Calculated properties

With r²SCAN, we obtain for Ir1 Mo1 Nb1 Pt1 [No. 47] a σ$_{abs}$/V for a small spherical nanoparticle in water at λ = 400–700 nm of 8.1 μm²/μm³ and a σ$_{abs}$/V for a small spherical nanoparticle in water at λ = 700–1350 nm of 4.2 μm²/μm³.
With r2SCAN with spin–orbit coupling, we obtain for mobile electrons in BeO (beryllium monoxide) [No. 216] a thermopower at 300 K for a doping level of 1e+18 cm⁻³ of -496 μV/K, a thermopower at 300 K for a doping level of 1e+19 cm⁻³ of -300 μV/K, a thermopower at 300 K for a doping level of 1e+20 cm⁻³ of -125 μV/K and a thermopower at 300 K for a doping level of 1e+21 cm⁻³ of -31 μV/K.
With r²SCAN, we obtain for Cu1 Eu1 P1 [No. 194] a (ρλ)_max (worst transport axis) of 92.4 ×10⁻¹⁶ Ω m² and a spin polarization of the current of 84 %.
With r²SCAN, we obtain for Ca3Au4Zn2Sn2 [P-3m1] a bare Drude plasma energy of 5.39 eV, a smallest eigenvalue of the unscreened plasma frequency tensor of 4.32 eV, a first (lowest) plasmon energy of 11.40 eV, a plasmonic quality factor −ε$_1$/ε$_2$ at 633 nm of 0.70, a solar absorptivity of the opaque material of 34 % and a visible light transmission (VLT) through a 10 nm film of 33 %.
Calculations on Ca5 Ge8 Ni17 [No. 38] with r²SCAN yield an average QTAIM charge of Ca of 1.38 e, an average QTAIM charge of Ni of -0.30 e and an average QTAIM charge of Ge of -0.23 e.
Calculations on Co2Al5 [P63/mmc] (-0.8% biaxial strain in the (11-20) plane) with EAM (force field) (remark: doubtful: the cells may differ in a second way, such as a distortion that only some of them made, so their differences needn't come from the stated change) yield a volume of 13.9 A^3/atom. When unstrained Co2Al5 (P63/mmc) is measured, the volume is 13.67 Å³/atom (diffraction).
With r²SCAN, we obtain for Ca3 N7 P3 [No. 13] an average QTAIM charge of Ca of 1.56 e, an average QTAIM charge of P of 3.59 e and an average QTAIM charge of N of -2.21 e.
With SCAN+rVV10, we obtain for S3 Se1 Sn2 [No. 166] (biaxially strained by +1.2% in the (0001) plane) an energy relative to the unstrained structure of 2.154 meV/atom and an average in-plane stress (tensile positive) of 1.162 GPa.
Calculations on Ca3 Ni2 Zn4 [No. 12] with r²SCAN yield a Ni 3d orbital occupancy per atom of 9.1, an occupied Ni 3d band centre relative to E$_F$ of -1.54 eV, a Zn 3d orbital occupancy per atom of 10 and an occupied Zn 3d band centre relative to E$_F$ of -7.31 eV.
With r2SCAN with HSE06 band edges, we obtain for F at the O position in Ge1 Mg6 O8 [No. 225] (24e Wyckoff site, (x, y, z) = (0.23, 0, 0)) a zero-phonon line for hole capture in charge state -1 of 5.12 eV, a Franck-Condon shift d$_{FC}$ for capture of a hole by a center of charge -1 of 1.66 eV, an avg. phonon energy (h⁺ capture at q = -1) of 60 meV, a lower-bound estimate of the Huang–Rhys parameter S for hole trapping in charge state -1 of 27.8, a classical nonradiative hole-trapping barrier (defect charge -1 before capture) of 1.80 eV and a vertical emission energy for radiative hole capture by the -1 state of 3.46 eV.
With r2SCAN+rVV10, we obtain for C$_{10}$H$_{12}$MnN$_2$O$_6$ [No. 15] a N 2p orbital occupancy per atom of 3.7, a normalized first moment of the occupied N 2p projected density of states about the VBM of -6.56 eV, a H 1s orbital occupancy per atom of 0.7, a normalized first moment of the occupied H 1s projected density of states about the VBM of -6.67 eV, a Mn 3d orbital occupancy per atom of 5.2 and a normalized first moment of the occupied Mn 3d projected density of states about the VBM of -1.44 eV.
Calculations on As2 Ni7 P2 Si1 [No. 139] with r²SCAN yield a N(E$_F$) of 0.35 per eV per atom.
With HSE, we obtain for C$_6$H$_9$N$_3$O$_5$ [No. 2] a theoretical E$_g$^dir of 3.97 eV and a theoretical E$_g$^SOC of 3.97 eV.
With r²SCAN, we obtain for Mo1 Pt4 V1 [No. 47] a Mo quadrupolar coupling magnitude of 1.38 MHz and a maximum molybdenum nuclear quadrupole resonance (NQR) frequency of 0.411 MHz.
With r²SCAN, we obtain for Ag1 In3 Pd2 Y3 [No. 189] a phonon energy at which the cumulative resistivity at 77 K reaches 50% of its total of 10 meV.
Calculations on a missing Ti atom in N6 Sr5 Ti2 [No. 15] with r2SCAN with HSE06 band edges (remark: further charges may be stable) yield a number of unpaired electrons (q = +2) of 0.00, a number of unpaired electrons (q = -1) of 1, a number of unpaired electrons (q = -2) of 0.00 and a number of unpaired electrons (q = -4) of 0.00.
With r2SCAN with spin–orbit coupling, we obtain for mobile electrons in Ga1 H8 Li1 N4 [No. 4] a thermopower at 600 K for a doping level of 1e+18 cm⁻³ of -484 μV/K, a thermopower at 600 K for a doping level of 1e+19 cm⁻³ of -289 μV/K and a thermopower at 600 K for a doping level of 1e+20 cm⁻³ of -118 μV/K.
With HSE06 with spin–orbit coupling, we obtain for p-type transport in Ba1 Cu1 N1 [No. 15] a maximum power factor divided by relaxation time at 300 K of 4.4 ×10¹⁰ W/(m K² s), a maximum power factor divided by relaxation time at 600 K of 11 ×10¹⁰ W/(m K² s) and a maximum power factor divided by relaxation time at 900 K of 17 ×10¹⁰ W/(m K² s).
With GGA-PBEsol, we obtain for palmierite-type strontium orthovanadate (biaxially strained by +1.5% in the (0001) plane) (remark: doubtful) a harmonic mean of the directional hole effective masses of 2.127 m_e.
Calculations on Fe1 Li3 Na2 O4 [No. 58] with r2SCAN+U and HSE06 yield a wavenumber ν̃ of the most intense IR line of 656 1/cm, an integrated intensity of the strongest infrared absorption band of 769 km/mol, a summed IR intensity ΣI_IR of 4330 km/mol and an ω$_{LO}$,max of 779 1/cm.
With r²SCAN, we obtain for Ho1 K1 O12 P4 [No. 15] an electric field gradient V$_{zz}$ at K of -1.50 ×10²¹ V/m², an EFG asymmetry parameter η at the K site of 0.34, a K quadrupolar coupling magnitude of 2.18 MHz and a maximum potassium nuclear quadrupole resonance (NQR) frequency of 1.11 MHz.
Calculations on monoclinic nickel tungsten oxide (lattice parameters and atomic positions from r2SCAN+U) with B3LYP yield a theoretical energy band gap of 4.05 eV. Experimentally, it has a band gap of 2.97 eV (wolframite).
With r2SCAN+rVV10, we obtain for Al1 Ba3 P3 [No. 64] a C$_{44}$ of 21.6 GPa, a C$_{55}$ of 13.4 GPa and a C$_{66}$ of 17.4 GPa.
With r²SCAN, we obtain for a (100)-oriented surface of Bi1 Ir1 S1 [No. 29] (9.2 Å thick layer) a surface EA of 4.56 eV.
With r2SCAN+rVV10 with HSE06 band edges, we obtain for interstitial Bi in La3Au3Bi4 [I-43d] (in the growth that favours it most) a formation energy E$_f$ of the defect with charge -1 for a Fermi level at the top of the valence band of 4.33 eV.
Calculations on Ga3 Ir2 Mg3 Rh1 [No. 189] with r²SCAN yield an electric field gradient V$_{zz}$ at Mg of -1.29 ×10²¹ V/m², an EFG asymmetry parameter η at the Mg site of 0.65, a Mg quadrupolar coupling magnitude of 6.20 MHz, a maximum magnesium nuclear quadrupole resonance (NQR) frequency of 1.74 MHz and an EFG asymmetry parameter η at the Rh site of 0.00.
Calculations on Ag1 O3 Te1 [No. 14] with HSE yield a theoretical E$_g$^dir of 3.18 eV, a theoretical E$_g$^SOC of 3.00 eV and a theoretical minimum direct band gap with spin-orbit coupling of 3.15 eV.
With r²SCAN, we obtain for Cu2 P1 Sn1 [No. 59] an ε$_1$ at 633 nm of -20 and an absorptive part ε$_2$ of the complex permittivity for 633 nm light of 22.
Calculations on MgNi2Sb [Fm-3m] with r²SCAN yield a λ$_{ep}$ of 0.57, a Σλ_ν/λ for the three lowest phonon branches (ν = 1–3) of 69 %, a superconducting transition temperature of 1.3 K, an anisotropic T$_c$ of 1.9 K, a superconducting transition temperature from the McMillan formula of 1.5 K and a Tc (Allen-Dynes) of 1.5 K.
With r²SCAN, we obtain for Ba2Ir2Ge2B [C2/m] (remark: metallic, and in good metals electrons carry most of the heat) a bulk-to-shear modulus ratio of 1.91, a longitudinal sound velocity v$_L$ of 3.56 km/s, a v$_t$ of 1.98 km/s, an average elastic wave velocity v$_m$ of 2.20 km/s, a Debye temperature θ$_D$ of 229 K and a κ$_{ph}$,min of 0.51 W m-1 K-1.
With r2SCAN+U, we obtain for FeF$_2$ (iron difluoride) [No. 60] (remark: has imaginary modes) a lowest phonon frequency ω$_{min}$ (imaginary shown as negative) of -318 1/cm, a maximum phonon frequency of 515 1/cm and a maximum longitudinal phonon frequency at the Gamma point of 515 1/cm.
Calculations on As1 Rh4 Sn3 Sr2 [No. 115] with r²SCAN yield a Drude plasma energy ħΩ_p of 3.56 eV, a r.m.s. Fermi speed of 4.66 ×10⁵ m/s, a ρλ of 19.9 ×10⁻¹⁶ Ω m², a lowest plasma frequency ω$_p$ of 2.14 eV, an ω$_p$,max of 4.09 eV and a product of resistivity and electron mean free path along the most favourable axis of 15.1 ×10⁻¹⁶ Ω m².